DFT results

Crystal, Symmetry, System, Theory, Remark, Result, experiment
C5H9Br4Hg2NO2, P1, keeping the C5H9Cl4Hg2NO2 lattice, HSE06+D3, -, computed band gap 4.03 eV, -
Pt2SiSnZr2, R3m, -, HLE17, -, electron effective mass 0.90 m_e, -
strontium zinc silicate, P-421m, -, a fit to the RPA's screening (on r²SCAN's bands), -, inverse range of the screening 1.40 Å⁻¹, -
Co2MoNb3, Fmm2, -, PET-OMat-S (machine-learned potential), -, lowest optical phonon at the zone centre (negative if imaginary) 128.0 cm⁻¹, -
A-site-ordered perovskite CeCr4Cu3O12, -, -, r²SCAN+U, -, "electrons per atom (filled shells, Cr 3d) 4.1; band centre from the Fermi level (filled shells, Cr 3d) -3.02 eV; electrons per atom (filled shells, O 2p) 4.9; band centre from the Fermi level (filled shells, O 2p) -4.23 eV", -
Cd3GeTe4, Pm-3m, -, WC, -, density of states within about 0.2 eV of the Fermi level 0.388 states/eV per atom, -
Cs2H4Mg, I4/mmm, uniaxial strain ε = +0.8% along [100], DFT (PBEsol), -, lowest optical phonon at the zone centre (negative if imaginary) 62.28 cm⁻¹, -
Cu3Au-type Au3Pd, -, -, OFR2, -, formation energy -0.08 eV/atom, "Au3Pd (alloy, Fm-3m): formation enthalpy = -32 kJ/mol (298 K, direct reaction calorimetry)"
Cu6MnNi5, Immm, -, DFT (r2SCAN), doubtful, bulk modulus 178 GPa, -
neptunium monocarbide, R-3m, -, DFT (r2SCAN), -, density 12.9 g/cm³, -
hexagonal GeMn3, -, +2.4% (0001) biaxial strain, LDA+SOC, -, magnetic moment 2.17 μB/atom, "unstrained GeMn3 (D0_22, I4/mmm): saturation moment per atom = 0.23 μB (298 K, composition Mn3.4Ge)"
Br5Na2Tl3, C2/m, -, r²SCAN+rVV10, -, hole mass (along b) 0.67 m_e; hole mass (at 9° from c) 1.4 m_e; hole mass (at 9° from the normal to the bc plane) 2.7 m_e, -
GeTe2, I-42d, holes, r²SCAN with spin–orbit coupling, "The undoped crystal's own electrons and holes change the coefficient by 10 μV/K or more up to 10¹⁹ per cm³ at 600 K and up to 10²⁰ at 900 K, and the second set's often at heavier doping and lower temperature too. Those values, of which some even have their sign reversed, hang on the gap, and on giving electrons and holes the same relaxation time. r2SCAN usually makes a gap too narrow. HSE06 gives these bands a gap of 0.61 eV", "highest power factor over relaxation time (with a coefficient of at least 100 microvolt per K, 300 K) 3.4 ×10¹⁰ W/(m K² s); highest power factor over relaxation time (with a coefficient of at least 100 microvolt per K, 600 K) 24 ×10¹⁰ W/(m K² s)", -
protactinium tetraiodide, C2/c, -, r²SCAN+rVV10, -, "electrons per atom (filled shells, Pa 6d) 2.4; electrons per atom (filled shells, Pa 5f) 1.8; band centre from the valence band top (filled shells, Pa 5f) -0.84 eV; electrons per atom (filled shells, I 5p) 5.1; band centre from the valence band top (filled shells, I 5p) -2.58 eV", -
Cd2Te7Zn5, R3m, "antimony incorporated on the cadmium sublattice (Sb_Cd) (site 1 of 2), substitution level 1/6", DFT (PBEsol), doubtful, net spin moment of the cell 0.333 μB; largest spin moment on one atom 0.086 μB, -
Ca2AlNbO6, P21/c, at 600 K, DFT (r2SCAN), -, frequency below which heat is carried in 100 nm grains (50%) 103 cm-1; frequency below which heat is carried in 100 nm grains (90%) 403 cm-1, -
sodium sulfite, P-3, -, DFT (r2SCAN), -, formation energy -1.81 eV/atom, "formation enthalpy = -1100.8 kJ/mol, or -1.9015 eV/atom (298 K)"
B12CdH12, Cc, -, r²SCAN+rVV10, -, computed least direct gap 3.92 eV, -
FeSi2Ti, Pbam, -, DFT (r2SCAN), -, reflectance (450 nm) 46 %; reflectance (550 nm) 48 %; reflectance (633 nm) 49 %; reflectance (650 nm) 49 %, -
Be2Cd2SeTe3, P3m1, -, PET-OMat-S (machine-learned potential), -, shear modulus (Hill average) 17.09 GPa; Young's modulus (Hill average) 45.38 GPa; elastic constant C11 59.28 GPa; elastic constant C12 34.58 GPa; elastic constant C13 27.82 GPa; elastic constant C33 103.2 GPa, -
AlPbRbTe3, Cmcm, -, r²SCAN+rVV10, -, mean Bader charge (Rb) 0.80 e; mean Bader charge (Pb) 0.78 e; mean Bader charge (Al) 1.91 e; mean Bader charge (Te) -1.17 e, -
pyrochlore Lu2O7V2, Fd-3m, -, r²SCAN+DMFT at 600 K, -, "magnetic ions' share of the states at the poorer edge of the gap by DMFT, taken as 0 if there is no gap or a wide band sets it 85 %", -
(112)-oriented AgBa2O6Te surface, I4/m, "outermost layer O, subsurface O and O, from the bulk band edges", DFT (r2SCAN), -, surface ionization energy 6.16 eV, -
CsFeMo2O8, P-3, -, r²SCAN+U, -, bulk modulus 15 GPa, -